BaCuSb (P6_3/mmc) by r2SCAN with spin–orbit coupling (remark: The undoped crystal's own electrons and holes change the coefficient by 10 μV/K or more up to 10²⁰ per cm³ at 300 K, up to 10²⁰ at 600 K and up to 10²⁰ at 900 K, and the second set's often at heavier doping and lower temperature too. Those values, of which some even have their sign reversed, hang on the overlap, and on giving electrons and holes the same relaxation time. r2SCAN can close a real gap. HSE06 gives these bands no gap) -> Seebeck coefficient along a at zero doping and T = 300 K -10 μV K⁻¹, Seebeck coefficient along a at zero doping and T = 600 K 3 μV K⁻¹, Seebeck coefficient along a at zero doping and T = 900 K 12 μV K⁻¹, Seebeck coefficient S_c of the undoped material at 300 K -54 μV K⁻¹, Seebeck coefficient S_c of the undoped material at 600 K -63 μV K⁻¹, Seebeck coefficient S_c of the undoped material at 900 K -64 μV K⁻¹
V6AuAs (Pm-3) by r2SCAN -> principal component of the electric field gradient at the vanadium site 3.07 ×10²¹ V/m², vanadium electric field gradient (EFG) asymmetry parameter 0.58, magnitude of the V quadrupole coupling constant 3.86 MHz, V NQR frequency ν_NQR (highest line) 0.798 MHz, principal component of the electric field gradient at the arsenic site 1.69 ×10²¹ V/m², arsenic electric field gradient (EFG) asymmetry parameter 0.00
tetradymite (Bi2Te2S) (R-3m), native Te interstitial, in the growth that favours it most by r2SCAN+rVV10 with HSE06 band edges (remark: further charges may be stable) -> formation energy with the Fermi level at midgap 1.81 eV
La4CoSn8 (Pmm2) by r2SCAN -> lanthanum 5d density of states at the Fermi energy per eV per lanthanum atom 0.46, lanthanum 4f density of states at the Fermi energy per eV per lanthanum atom 0.058, cobalt 3d density of states at the Fermi energy per eV per cobalt atom 0.66, tin 5s density of states at the Fermi energy per eV per tin atom 0.020, tin 5p density of states at the Fermi energy per eV per tin atom 0.27
Ba2LaRh (R3m) by r2SCAN -> L* value 72, colour parameter a* 3, b* (CIELAB color) 0.00, chroma in the CIE L*a*b* colour space 3
monoclinic ZrO2(11-1) with a NbP(001) overlayer by r2SCAN+rVV10 with HSE06 band edges (remark: this method failed a lab check: a barrier's change between two metals on one substrate) -> electron barrier height 1.07 eV, hole barrier height 4.13 eV
LaCeCu2Bi2Sb2 (P4mm) by r2SCAN+rVV10 -> Ce spin moment magnitude (with SOC) 0.97 Bohr magnetons
Sc2AgZn16 (R3m) by r2SCAN -> bulk modulus K 99 GPa
Ir3Zn (Imm2) by r2SCAN -> Re(ε) at 633 nm -7.0, ε″(633 nm) 34
Ru2Ni3Al3Si2 (Amm2), +3% biaxial strain in the (001) plane by HISS -> computed E_gap 0.00 eV
Zr2Ni3PtSi4 (P-4m2) by r2SCAN -> atomic volume 14.1 Å3/atom
magnesium selenate (MgSeO4) (I-4) by PBEsol -> atomic volume 18.8 Å3/atom
RaFeAtO6 (P312) by r2SCAN+U -> E_form -1.39 eV per atom
BaInGaF6 (P3m1) by r2SCAN -> root-mean-square displacement of barium along the c axis at 298 K 0.112 Å, rms displacement of Ba perpendicular to c at 298 K 0.121 Å, root-mean-square displacement of indium along the c axis at 298 K 0.161 Å, rms displacement of In perpendicular to c at 298 K 0.135 Å, root-mean-square displacement of gallium along the c axis at 298 K 0.115 Å, rms displacement of Ga perpendicular to c at 298 K 0.089 Å
alpha-zinc pyrovanadate (C2/c), vanadium monovacancy, in the growth that favours it most by r2SCAN with HSE06 band edges (remark: further charges may be stable) -> formation energy in the -5 charge state with the Fermi level at the valence band maximum 20.57 eV
β-BaZn2As2 by GW (G₀W₀@HSE06) -> computed E_gap 0.65 eV [experiment: band gap = 0.23 eV (tetragonal ThCr2Si2-type (beta), ceramic, four-probe dc conductivity)]
MgPbSe2 (Pmn2_1) by r2SCAN -> directional harmonic mean hole mass ⟨1/m_h*⟩⁻¹ 0.497 m_e
Nb4Sn3 (I4/mmm) by r2SCAN -> computed E_gap with SO coupling 0.00 eV
Y2MnGaC (P4/mmm) by r2SCAN -> Re(ε) at 633 nm 5.0, ε″(633 nm) 17
Li2TcBr6 (R-3) by r2SCAN+rVV10 -> convex hull distance ΔE_hull 0.0 meV atom⁻¹, atomization energy per atom 3.21 eV per atom, mass density 4.33 g/cc
marcasite lithium superoxide (Pnnm) by GW (G₀W₀@r2SCAN) -> quasiparticle weight at the valence band maximum 0.64, quasiparticle weight at the conduction band minimum 0.62
VMoNi6 (Pmm2) by r2SCAN -> ε_2^inter(0.5 eV) 42, ε_2^inter(0.75 eV) 41, ε_2^inter(1 eV) 52, ε_2^inter(1.25 eV) 49, ε_2^inter(1.5 eV) 46, ε_2^inter(2 eV) 48
copper antimony diselenide (CuSbSe2) (Pm) by r2SCAN+rVV10 -> absorption cross section per unit volume of a small sphere in water from 400 to 700 nm 12 μm²/μm³, absorption cross section per unit volume of a small sphere in water from 700 to 1350 nm 3.6 μm²/μm³
AuAsTe (Cm) by rVV10 -> E_form 0.01 eV per atom